formula & space group & case & functional & result & observed \\
\hline
Li6OI4 & Im-3m & - & r2SCAN+rVV10 & computed least direct gap 3.76 eV & - \\
rock-salt barium sulfide & Fm-3m & at 3 GPa & GGA-PBEsol & volume 30.1 Å³ per atom & BaS (Fm-3m) at ambient pressure: volume 32.58 Å³/atom (diffraction) \\